Simulation summary

We ran DFT-r2SCAN on TaNb2Sn in P4/nmm (no spin) and found that its calculated band gap is 0.0 eV.
We ran GW (G₀W₀@r2SCAN) on VOCl<sub>2</sub>Br in C2/m (lattice fixed to that of TaOCl<sub>2</sub>Br) and found that its calculated band gap is 2.3 eV.
We ran DFT-HSE06 on C<sub>10</sub>H<sub>8</sub>N<sub>2</sub>O<sub>6</sub>V<sub>2</sub>Zn in P-1 and found that its calculated band gap is 3.5 eV.
When sulvanite-type Cu3TaS4 in P-43m is calculated with an optimally tuned hybrid with spin-orbit coupling, the calculated band gap is 3.2 eV. As measured, it has a band gap of 2.83 eV (powder, optical spectroscopy).
When Rb(H<sub>2</sub>SeO<sub>3</sub>)(HSeO<sub>3</sub>) in P2<sub>1</sub>2<sub>1</sub>2<sub>1</sub> (single point on the r2SCAN geometry) is calculated with HSE06 with spin-orbit coupling, the calculated band gap is 5.6 eV. In experiments on Rb(H2SeO3)(HSeO3) (P212121), the optical gap is 4.84 eV (single crystal, 293 K, optical absorption edge).
When AuSn<sub>4</sub>InSb<sub>4</sub> in P2 (at p = 3 GPa) is calculated with DFT-HSE06, the calculated band gap is 0.0 eV.
We ran DFT-r2SCAN on Ba4Bi2O in I4mm and found that its calculated band gap is 0.9 eV.
When Ca<sub>4</sub>SbNTe in Cmcm is calculated with DFT-HSE06, the calculated band gap is 1.4 eV.
We ran DFT-r2SCAN on Ba<sub>3</sub>InGa in C2/m and found that its calculated band gap is 0.0 eV.
We ran r2SCAN+U on SrNi<sub>3</sub>Pd<sub>4</sub>O<sub>12</sub> in Im-3 and found that its calculated band gap is 0.0 eV.
We ran DFT-HSE06 on SnGe<sub>2</sub>S<sub>4</sub>Te<sub>2</sub> in Cm (lattice fixed to that of Ti<sub>2</sub>SnS<sub>4</sub>Te<sub>2</sub>) and found that its calculated band gap is 0.0 eV.
When alpha-LiAlO2 in R-3m is calculated with DFT-HSE06, the calculated band gap is 8.5 eV.
When orthorhombic CaBr<sub>2</sub> is calculated with r2SCAN+rVV10, the calculated band gap is 5.1 eV.
When Cs2TcI5Br in I4mm is calculated with DFT-HSE06, the calculated band gap is 1.9 eV.
When AgPbSbS3 in P21/c is calculated with DFT-HSE06, the calculated band gap is 1.3 eV. Measurements on it find a band gap of 1.5 eV (freieslebenite).
We ran DFT-HSE06 on BeZn<sub>3</sub>Te<sub>4</sub> in P-43m and found that its calculated band gap is 2.7 eV.
We ran DFT-HSE06 on ordered Ta<sub>0.25</sub>Nb<sub>0.75</sub>As<sub>0.25</sub>Sb<sub>0.75</sub> in Pmm2 and found that its calculated band gap is 0.0 eV.
We ran DFT-r2SCAN on HfNi<sub>2</sub>Zn in P6<sub>3</sub>/mmc and found that its calculated band gap is 0.0 eV.
We ran DFT-r2SCAN on CuV<sub>4</sub>S<sub>8</sub> in F-43m and found that its calculated band gap is 0.0 eV.
When Na2Au2SnPbO4 in C2 (on the lattice of Ag2Au2SnPbO4) is calculated with HISS+SOC, the calculated band gap is 2.0 eV.
We ran DFT-r2SCAN on Sc<sub>2</sub>N in P6<sub>3</sub>mc (biaxial ε<sub>∥</sub> = +1.2%, (11-20) plane) and found that its calculated band gap is 0.0 eV.
We ran DFT-HSE06 on La4Te3 in C2/m and found that its calculated band gap is 0.0 eV.
When RbAuBr<sub>2</sub>Cl in C2/m is calculated with DFT-HSE06, the calculated band gap is 0.7 eV.
When Sr<sub>3</sub>MnFeO<sub>7</sub> in I4mm is calculated with DFT-HSE06, the calculated band gap is 0.8 eV.